Calculated properties

TiMn2P2 (space group #139) by PBEsol+DMFT → maximum dynamically screened moment of a d shell in the paramagnetic state 0.349 μ_B, instantaneous d-shell moment (maximum over sites) 1.858 μ_B, mass enhancement factor 1.389
Ba2RuCuGa6 (space group #166) by r2SCAN → Ba-site Vzz -8.14 ×10²¹ V/m², barium electric field gradient (EFG) asymmetry parameter 0.00, absolute value of eQV_zz/h at the barium nucleus 46.5 MHz, highest nuclear quadrupole resonance frequency of barium 23.2 MHz, Ru-site Vzz 1.72 ×10²¹ V/m², ruthenium electric field gradient (EFG) asymmetry parameter 0.01
SiC (110) [F-43m] covered by WS2 (0001), coincidence cell 3 by r²SCAN+rVV10 with HSE06 band edges → barrier height for holes going from WS2 to SiC 1.30 eV, barrier height for electrons going from SiC to WS2 0.580 eV
rock-salt CrN (space group #225) by r²SCAN+rVV10 (remark: without LO-TO splitting) → maximum zone-center phonon frequency (no LO-TO splitting) 393 cm-1 [experimental value: CrN (Fm-3m): highest zone-centre phonon 403 cm⁻¹ (film, 300 K, far-infrared ellipsometry)]
Zr6C4Sb (space group #63) by r2SCAN → product of resistivity and electron mean free path along the least favourable axis 84.7 ×10⁻¹⁶ Ω m²
Sc3FeB7 (space group #63) by r2SCAN → density of states at the Fermi level 0.24 per eV per atom
La2Y2Sn2O (space group #139) by LAK (remark: doubtful: it includes the strain energy of another functional's geometry) → ΔEf -1.49 eV per atom
La2Cu2O5 (space group P-1) by r²SCAN+U → oxygen 2p occupation number per atom 4.9, DOS-weighted average of E − E_VBM over occupied O 2p states -2.63 eV
TlV2Cl8 (space group #12) by r²SCAN+U+rVV10 → saturation magnetization 0.11 T, spin polarisation at the Fermi level 100 %
Y5In3Al (space group #193) by r2SCAN → yttrium 4d occupation number per atom 2.0, occupied Y 4d band center relative to the Fermi level -1.59 eV, indium 5s occupation number per atom 1.2, occupied In 5s band center relative to the Fermi level -5.57 eV, indium 5p occupation number per atom 2.4, occupied In 5p band center relative to the Fermi level -1.58 eV
CaAc2VO6 (space group P21/c) by r²SCAN+U → m*h,∥c 5.9 m0, effective hole mass parallel to b 10 m0, hole effective mass perpendicular to the bc plane 45 m0
Ba2Pd6SiP (space group #166) by r2SCAN → average partial charge on barium by Bader partitioning 1.32 e, average partial charge on palladium by Bader partitioning -0.47 e, average partial charge on silicon by Bader partitioning 0.55 e, average partial charge on phosphorus by Bader partitioning -0.35 e
C2H4N8O2Rb2 (space group #14), electrons as charge carriers by r²SCAN + SOC (remark: The electrons are so heavy that they may hop rather than move in bands, which the calculation assumes) → thermoelectric power at 600 K and a carrier density of 1e+18 cm⁻³ -747 μV K⁻¹, thermoelectric power at 600 K and a carrier density of 1e+19 cm⁻³ -549 μV K⁻¹, thermoelectric power at 600 K and a carrier density of 1e+20 cm⁻³ -350 μV K⁻¹, thermoelectric power at 600 K and a carrier density of 1e+21 cm⁻³ -148 μV K⁻¹
Ta6MoFe (space group I4/mmm) by r²SCAN, with independent particles → 193 nm k value of the film 2.99, Re(ñ) of the film at 193 nm 1.60
Ca2InTaO6 (space group P21/c) by r2SCAN → minimum anti-site pair energy 1.13 eV
TiMnPtGa (space group #216) by r2SCAN → ΔEf -0.58 eV per atom
K2MnF2Cl4 (space group #139) by PBEsol → ΔEf -1.87 eV per atom
TlHgGaF6 (space group P312), Tl on Hg's site, in the growth that favours it most by r²SCAN with HSE06 band edges → formation energy with the Fermi level at midgap 0.30 eV
TiV3N4 (space group #221) by r2SCAN → avg. Bader vol. (Ti) 7.3 Å^3, avg. Bader vol. (V) 7.7 Å^3, avg. Bader vol. (N) 10.6 Å^3
Mg5In2Sn2, thin (001)-oriented layer, about 12 Å thick (on the ordered crystal's own axes), with Cd for the outermost In by r2SCAN → work function 3.71 eV
LiCaRuGa3 (space group #160) by PBEsol → volume per atom 17.2 Å³/atom
PtPd (space group #141) by TPSS → volume per atom 15.1 Å³/atom
K2Mg2Si2O7(10-10) surface (space group #162), KMg termination above 2 O by r2SCAN → perpendicular relaxation of the outermost potassium atoms away from the slab's central plane 0.41 Å, perpendicular relaxation of the outermost magnesium atoms away from the slab's central plane -0.35 Å
CrNp2S6 (space group #14) by r2SCAN → volume per atom 20.2 Å³/atom
La3Ni2Ge2 (space group #71) by PBEsol → net magnetization 0.00 μB per atom
Sr2Pd2Ag (space group Immm) by r2SCAN → unscreened plasma energy of the conduction electrons 4.26 eV, lowest of the three principal unscreened plasma energies 3.69 eV, first (lowest) plasmon energy 6.46 eV, LSPR quality factor −ε′/ε″ (λ = 633 nm) 0.10, percentage of solar radiation absorbed by an opaque slab 48 %, daylight transmission at 10 nm thickness 40 %
ordered Sr0.5Ca0.5 (space group #129) by r2SCAN → saturation magnetization 0.040 T, spin polarisation at the Fermi level -24 %
Tl2BaPtO4 (space group I-4m2) by PBEsol (remark: doubtful: a missing or small moment may come from starting with too little spin, or none) → electronic density of states near the Fermi level (within about 0.2 eV) 1.183 states/eV per atom
MnVSb2O8 (space group #65) by r²SCAN+U and HSE06 → optical dielectric constant 4.45, ε_ionic 7.29, optical refractive index 2.11, refractive index anisotropy (Δn) 0.247, sub-bandgap reflectance 0.127, electronic polarizability 17.1 Å³ per formula unit
YAu4Zn3 (space group #166) by r2SCAN → ε2 at 0.5 eV excluding the intraband (Drude) term 46, ε2 at 0.75 eV excluding the intraband (Drude) term 48, ε2 at 1 eV excluding the intraband (Drude) term 45, ε2 at 1.25 eV excluding the intraband (Drude) term 40, ε2 at 1.5 eV excluding the intraband (Drude) term 27, ε2 at 2 eV excluding the intraband (Drude) term 13
La5ScZn6 (space group Immm) by r2SCAN → G 23.2 GPa, Young's modulus 60.4 GPa, Poisson's ratio 0.30, ρ 6.29 g/cm3, hydrostatic bulk modulus 50.6 GPa, universal anisotropic index 0.94
C20H20CuF6N4P (space group I-4) by r²SCAN+rVV10 → nitrogen 2p occupation number per atom 3.2, DOS-weighted average of E − E_VBM over occupied N 2p states -5.41 eV, hydrogen 1s occupation number per atom 0.6, DOS-weighted average of E − E_VBM over occupied H 1s states -6.81 eV, copper 3d occupation number per atom 9.6, DOS-weighted average of E − E_VBM over occupied Cu 3d states -0.68 eV